| Crystal | Symmetry | System | Method | Remark | Result | measured |
|---|---|---|---|---|---|---|
| MnGe₃I₈ | No. 166 | - | r2SCAN+U+rVV10 | - | distance to the next valence band of its spin 0.00 eV | - |
| monoclinic gallium monotelluride | No. 12 | H interstitial defect (Hᵢ) | r2SCAN+rVV10 with HSE06 band edges | - | emission width at 300 K (hole capture at charge 0) 0.24 eV | - |
| Ga₃NP₂ | No. 21 | - | TM | doubtful: it includes the strain energy of another functional's geometry | formation energy -0.27 eV per atom | - |
| Y2SnS4 | C2/m | - | r2SCAN+rVV10 | - | formation energy -1.79 eV per atom | - |
| Y₈Sb₃PTe₄ | No. 166 | - | r2SCAN+rVV10 | - | elastic constant (C11) 121 GPa; elastic constant (C12) 35.4 GPa; elastic constant (C13) 49.6 GPa; elastic constant (C33) 102 GPa; elastic constant (C44) 56.9 GPa; elastic constant (C14) -21.4 GPa | - |
| titanium(III) phosphide | No. 109 | - | revTPSS | - | net magnetic moment 0.21 μB per atom | - |
| baddeleyite-type hafnium(IV) oxide | - | complex formed by Y at the Hf position and a F interstitial defect (Y_Hf–Fᵢ) | HSE06 | Y_Hf–F_i(+1) can rearrange into a lower defect; Y_Hf–F_i(+1) is lower with its parts further apart; the host may rearrange around Y_Hf–F_i(+1); a lower state of Y_Hf–F_i(+1) may be missing; Y_Hf–F_i(0) can rearrange into a lower defect; the host may rearrange around Y_Hf–F_i(0); Y_Hf–F_i can rearrange into a lower defect | transition level above valence band (+1/0) 0.51 eV; transition level below conduction band (+1/0) 5.17 eV | - |
| In₃SbTe₆ | No. 11 | - | r2SCAN+rVV10 | - | electrons per atom (filled shells, In 5s) 1.2; band centre from the valence band top (filled shells, In 5s) -6.05 eV; electrons per atom (filled shells, In 5p) 1.7; electrons per atom (filled shells, Sb 5s) 1.9; band centre from the valence band top (filled shells, Sb 5s) -9.02 eV; electrons per atom (filled shells, Sb 5p) 2.8 | - |
| NbPdAl₂ | No. 123 | - | r²SCAN | - | volume 15.4 Å³ per atom | - |
| BaO (100)/Na₂HgO₂ (001) heterointerface | - | - | r2SCAN+rVV10 with HSE06 band edges | - | valence offset (film less substrate) 1.20 eV; conduction offset (film less substrate) 1.64 eV | - |
| Sc₂Si | No. 189 | - | r²SCAN | - | mean Bader basin volume (Sc) 13.5 Å³; mean Bader basin volume (Si) 34.1 Å³ | - |
| silver indium ditelluride | No. 115 | - | r2SCAN+rVV10 | - | volume 33.4 Å³ per atom | AgInTe2 (I-42d): volume = 33.02 Å³/atom (diffraction) |
| RbHg2InI4 | P1 | - | r2SCAN+rVV10 | - | electrons per atom (filled shells, Rb 4p) 6.0; band centre from the valence band top (filled shells, Rb 4p) -10.62 eV; electrons per atom (filled shells, Hg 5d) 10; band centre from the valence band top (filled shells, Hg 5d) -4.78 eV; electrons per atom (filled shells, In 5s) 1.1; band centre from the valence band top (filled shells, In 5s) -6.23 eV | - |
| NaCuZrCl₆ | No. 163 | - | r2SCAN+rVV10 | - | nearest neighbours (Zr–Cl) 2.48 Å; nearest neighbours (Cu–Cl) 2.51 Å; nearest neighbours (Na–Cl) 2.76 Å | - |
| Al₂TiO₅ (010)/rhombohedral InSe (0001) heterointerface | - | - | r2SCAN+rVV10 with HSE06 band edges | - | valence offset (film less substrate) -3.37 eV; conduction offset (film less substrate) 0.23 eV | - |
| CaVO2 | R-3m | - | LDA | not the ground state; doubtful | volume 10.5 Å³ per atom | - |